DFT results

crystal & space group & system & method & remark & result & measured \\
\hline
Sr$_{3}$Hf$_{2}$TiO$_{9}$ & P$\bar{3}$m1 & - & DFT (r2SCAN) & - & elastic constant (C11) 305 GPa; elastic constant (C12) 115 GPa; elastic constant (C13) 116 GPa; elastic constant (C33) 305 GPa; elastic constant (C44) 114 GPa; elastic constant (C14) -10.6 GPa & - \\
LiFe$_{3}$Hf$_{2}$V$_{2}$O$_{12}$ & R3 & - & r2SCAN+U & - & net moment 0.55 μB/atom & - \\
Ag2CdSiS3Se & Cm & (010) surface, 3.9 Å film & hybrid DFT (HSE06) & - & surface electron affinity 3.27 eV & - \\
YTaSi & P4/nmm & - & DFT (r2SCAN) & - & sizes of spin moments (with spin-orbit coupling, Y) 0.21 μB; net spin moment (with spin-orbit coupling) 0.62 μB per formula unit & - \\
Ta$_{5}$V$_{2}$ & R$\bar{3}$m & - & DFT (r2SCAN) & - & resistivity from phonons at 300 K (in the basal plane) 32.46 μΩ cm; resistivity from phonons at 300 K (along c) 30.00 μΩ cm; electron-phonon coupling constant λ 1.075; electrons' mean free path at 300 K 2.211 nm & - \\
ZnSiAs$_{2}$(110)/CaMg$_{2}$Bi$_{2}$(0001) stack & - & - & r2SCAN+rVV10 with HSE06 band edges & - & conduction offset (film less substrate) 0.41 eV & - \\
InGa$_{2}$AsSb$_{2}$ & P3m1 & under biaxial strain of -4.5% in the (10$\bar{1}$0) plane, other dimensions fixed & DFT (PBEsol) & - & lowest optical phonon at the zone centre (negative if imaginary) 21.17 cm⁻¹ & - \\
InGa4Sb2As3 & R3m & - & hybrid DFT (HSE06) & - & computed band gap 0.00 eV & - \\
Sr$_{4}$Au & Pm$\bar{3}$m & - & DFT (r2SCAN) & - & mean Bader charge (Sr) 0.63 e; mean Bader charge (Au) -2.52 e & - \\
Mn$_{3}$Al$_{4}$Si$_{2}$ & C2 & - & DFT (r2SCAN) & - & elastic constant (C44) 59.1 GPa; elastic constant (C55) 70.0 GPa; elastic constant (C66) 77.2 GPa; elastic constant (C15) 4.1 GPa; elastic constant (C25) -8.4 GPa; elastic constant (C35) -0.4 GPa & - \\
C$_{9}$H$_{9}$F$_{3}$N$_{4}$O$_{4}$ & P$\bar{1}$ & - & r2SCAN+rVV10 shifted to the HSE06 gap & - & onset of direct absorption at 1 per μm 4.46 eV; computed onset above band gap 0.12 eV; onset of direct absorption at 10 per μm 4.46 eV; direct absorption at 589 nm 0.00 per μm; efficiency of an ideal solar cell 0.5 μm thick by direct absorption 0.0 % & - \\
InPO$_{4}$(011) with a TaSi$_{2}$(10$\bar{1}$1) overlayer & - & - & r2SCAN+rVV10 & - & shortest distance across 1.68 Å; interface dipole -0.95 eV & - \\
Zr2Mo2C3 & C2/m & (001) surface & DFT (r2SCAN) & - & surface energy 2.26 J/m2 & - \\
Mn2W & C2/m & - & DFT (PBEsol) & - & lowest optical phonon at the zone centre (negative if imaginary) 118.8 cm⁻¹ & - \\
RhSn & P6/mmm & - & DFT (r2SCAN) & - & interband ε2 (0.5 eV) 10; interband ε2 (0.75 eV) 10; interband ε2 (1 eV) 11; interband ε2 (1.25 eV) 10; interband ε2 (1.5 eV) 14; interband ε2 (2 eV) 20 & - \\
NiInTiS$_{3}$ & P2$_{1}$/m & - & hybrid DFT (HSE06) & - & sizes of the largest moments within atomic spheres (Ni) 0.96 μB & - \\
La$_{3}$Zn$_{2}$In$_{3}$ & Cmcm & - & DFT (r2SCAN) & - & bulk modulus 54 GPa & - \\
C$_{14}$H$_{14}$F$_{3}$NO$_{3}$ & P$\bar{1}$ & - & r2SCAN+rVV10 & - & electrons per atom (filled shells, N 2p) 3.3; band centre from the valence band top (filled shells, N 2p) -6.03 eV; electrons per atom (filled shells, F 2p) 5.1; band centre from the valence band top (filled shells, F 2p) -6.47 eV & - \\
wolframite-type ScTaO$_{4}$ & P2/c & carbon substitutional on oxygen (CO) (next to 2 Sc and 1 Ta), 1-in-16 replacement & DFT (r2SCAN) & - & net spin moment of the cell 2 μB; largest spin moment on one atom 1.081 μB & - \\
CaPtF$_{6}$ & C2/m & - & DFT (r2SCAN) & - & cohesive energy with spin-orbit coupling 4.16 eV/atom & - \\
KHBr$_{2}$ & I4/mcm & selenium substitutional on bromine (SeBr), 1-in-16 replacement & optB86b-vdW & doubtful: it includes the strain energy of another functional's geometry & substitution energy 2.63 eV & - \\
InSe$_{3}$ & P1 & - & r2SCAN and r2SCAN+rVV10 & - & largest Pockels coefficient 9.59 pm/V; largest n3r 213 pm/V; largest n3r over the permittivity along the field 22.7 pm/V & - \\
double perovskite Sr$_{2}$CuWO$_{6}$ & - & - & DFT (r2SCAN) & - & largest spin moment within a sphere 0.68 μB & ordered moment = 0.57 μB (for Cu, 3 K, high-flux neutron powder diffraction) \\
Zr$_{6}$MnSn$_{2}$ & P$\bar{6}$2m & - & DFT (r2SCAN) & - & volume 22.1 Å³/atom & - \\
Y$_{2}$Cu$_{2}$Si$_{3}$ & Cmcm & - & DFT (r2SCAN) & - & volume 17.2 Å³/atom & - \\
Ti$_{0.5}$V$_{0.5}$Au$_{4}$ & I4/m & random solid solution & DFT (r2SCAN) & - & mean nearest neighbour distances (Ti–Au) 2.87 Å; mean nearest neighbour distances (V–Au) 2.87 Å & - \\
Pb$_{2}$SnS$_{4}$ & Cmmm & - & r2SCAN shifted to the HSE06 gap+SOC & - & computed onset above band gap 0.82 eV; onset of direct absorption at 10 per μm 2.11 eV; direct absorption at 589 nm 10 per μm; efficiency of an ideal solar cell 0.5 μm thick by direct absorption 7.0 % & - \\
LaSc2NiRh2Sn3 & Amm2 & - & DFT (r2SCAN) & - & states at the Fermi level per eV per atom of its element (Sn 5p) 0.37 & - \\
Pr3Sn & Pm-3m & - & DFT (r2SCAN) & - & absorption of a small sphere in water (400 to 700 nm) 21 μm²/μm³; absorption of a small sphere in water (700 to 1350 nm) 3.8 μm²/μm³ & - \\
Rh$_{3}$B & Cmcm & - & DFT (r2SCAN) & - & elastic constant (C44) 71.3 GPa; elastic constant (C55) 91.5 GPa; elastic constant (C66) 75.6 GPa & - \\
SrCu4Au8 & I4/mmm & - & DFT (r2SCAN) & - & colour CIELAB (L*) 83; colour CIELAB (a*) 3; colour CIELAB (b*) 9; colour CIELAB (C*) 10 & - \\
CsTlMgBr$_{6}$ & P312 & - & r2SCAN+rVV10 & - & volume 37.9 Å³/atom & - \\